Simulation summary

RbLiSr2I6 (R3) by r2SCAN+rVV10 -> volume 43.7 Å³/atom
ordered Cs0.5Rb1.5Te (P-4m2) by DFT-PBEsol -> volume 51.9 Å³/atom
γ-tungsten oxide (W18O49), (001) biaxial strain, ε = +0.75% by PET-MAD-S 1.6 (machine-learned potential) -> volume 13.3 Å³/atom [lab value: unstrained W18O49 (P2/m): volume 13.16 Å³/atom (diffraction)]
ZrSe2 (zirconium diselenide) (R-3m), (0001) biaxial strain, ε = -1.5% by r2SCAN+D3(BJ) -> volume 25.6 Å³/atom
LaHgO2Br (P2_1/m) by DFT-r2SCAN -> volume 20.5 Å³/atom
Co2As2O7 (cobalt pyroarsenate) (P1) by r2SCAN+U -> volume 11.9 Å³/atom [lab value: Co2As2O7 (P-1): volume 11.81 Å³/atom (295 K, diffraction)]
YAuPb (P6_3/mmc) by r2SCAN+rVV10 -> volume 24.2 Å³/atom [lab value: YAuPb (F-43m): volume 25.39 Å³/atom (diffraction)]
MoGa5 (R-3c) by DFT-r2SCAN -> volume 15.8 Å³/atom
SrCoZn11 (C2/m) by DFT-r2SCAN -> volume 15.5 Å³/atom
NiAg2Mn2O6 (R3), under 2 GPa pressure by DFT-r2SCAN -> volume 11.2 Å³/atom
CaCeFeN3 (P2_1/m) by DFT-r2SCAN -> volume 15.5 Å³/atom
Ta2VMo (Fm-3m) by AM05 -> volume 15.8 Å³/atom